lanthanum cobalt telluride (La₅Co₂Te) [I4/mcm]
functional: DFT-r2SCAN
formation energy: -0.41 eV per atom

AgScMoO5 [P21/c]
functional: DFT-r2SCAN
formation energy: -2.23 eV per atom

Ag-Zn compound Ag₃Zn [I4/mmm]
functional: PET-OMAD-S (machine-learned potential)
formation energy: -0.04 eV per atom

calcium rhodium silicide (CaRhSi₅) [P4/mmm]
functional: DFT-PBEsol
formation energy: -0.24 eV per atom

As₂CuO₇Pb [P2₁/c]
functional: r2SCAN+U
formation energy: -1.39 eV per atom

Ta-W compound TaW₇ [P4/mmm]
functional: DFT-r2SCAN
formation energy: -0.06 eV per atom

TiNiIrGa [F-43m]
functional: DFT-r2SCAN
formation energy: -0.70 eV per atom

AlCNb₂ MAX phase
functional: HSE06+D3
formation energy: -0.65 eV per atom

CuGaOS [R3̄m]
functional: DFT-r2SCAN
formation energy: -0.82 eV per atom

magnesium lead oxide (Mg₂PbO₄) [Fd3̄m]
functional: DFT-r2SCAN
formation energy: -2.13 eV per atom

tin sesquiselenide (Sn₂Se₃) [C2/c]
functional: DFT-r2SCAN
formation energy: -0.27 eV per atom

AsI₂RbSr₂ [C2/m]
functional: DFT-r2SCAN
formation energy: -1.48 eV per atom

ordered Cd₀.₇₅Mg₀.₂₅S₀.₇₅Se₀.₂₅ [Amm2]
functional: DFT-HSE06
remark: doubtful: it includes the strain energy of another functional's geometry
formation energy: -0.93 eV per atom

scandium silicide (Sc₂Si) [Pnma]
functional: optB86b-vdW
formation energy: -0.66 eV per atom

calcium manganese fluoride (CaMn₂F₆) [Ccce]
functional: r2SCAN+U
formation energy: -3.37 eV per atom

potassium yttrium uranium selenide (K₄Y₃USe₈) [R3̄m]
functional: r2SCAN+rVV10
formation energy: -1.95 eV per atom

La-Ni-Cu compound La₂NiCu [Amm2]
functional: DFT-r2SCAN
formation energy: -0.20 eV per atom

lutetium iron cobalt boride (Lu₂FeCo₅B₂) [P4/mbm]
functional: DFT-r2SCAN
formation energy: -0.31 eV per atom

dichromium nitride (Cr₂N) [P3̄1m]
functional: rev-vdW-DF2
formation energy: -0.50 eV per atom
lab value: formation enthalpy = -30.8 kcal/mol, or -0.445 eV/atom (298.15 K, combustion calorimetry)

magnesium lead tin telluride (Mg₂PbSnTe₄) [P2/m]
functional: DFT-PBEsol
formation energy: -0.56 eV per atom

yttrium silver hafnium selenide (Y₃Ag₃HfSe₈) [R3̄m]
functional: r2SCAN+rVV10
formation energy: -1.40 eV per atom

C₈H₁₂B₂N₄O₅ [P2₁2₁2]
functional: r2SCAN+rVV10
formation energy: -0.56 eV per atom

Ni-Zn-Ga compound NiZnGa₄ [I4/mcm]
functional: DFT-r2SCAN
formation energy: -0.15 eV per atom

EuPd2Si2 [I4/mmm]
functional: BLYP
formation energy: -0.71 eV per atom

protactinium copper phosphide (PaCuP₂) [I4/mmm]
functional: DFT-r2SCAN
formation energy: -0.86 eV per atom

Y-Ag compound YAg₂ [I4/mmm]
functional: r2SCAN0
formation energy: -0.31 eV per atom
lab value: formation enthalpy = -79.8 kJ/mol (high-temperature direct synthesis calorimetry)

K₂CuCr₂O₈·2H₂O [P1̄]
functional: DFT-r2SCAN
formation energy: -1.59 eV per atom

calcium lead molybdenum oxide (CaPbMo₂O₈) [I4̄]
functional: DFT (LDA)
remark: doubtful: it includes the strain energy of another functional's geometry
formation energy: -2.49 eV per atom

Mg-Pd compound MgPd₃ [Pmmn]
functional: DFT-PBEsol
formation energy: -0.45 eV per atom

strontium iridium oxide (SrIr₂O₅) [Pbcm]
functional: r2SCAN+rVV10
formation energy: -1.51 eV per atom

lanthanum zinc aluminum sulfide (La₃ZnAlS₇) [P6₃]
functional: r2SCAN+rVV10
formation energy: -2.03 eV per atom

VW2Cr [Fm-3m]
functional: DFT-r2SCAN
formation energy: 0.02 eV per atom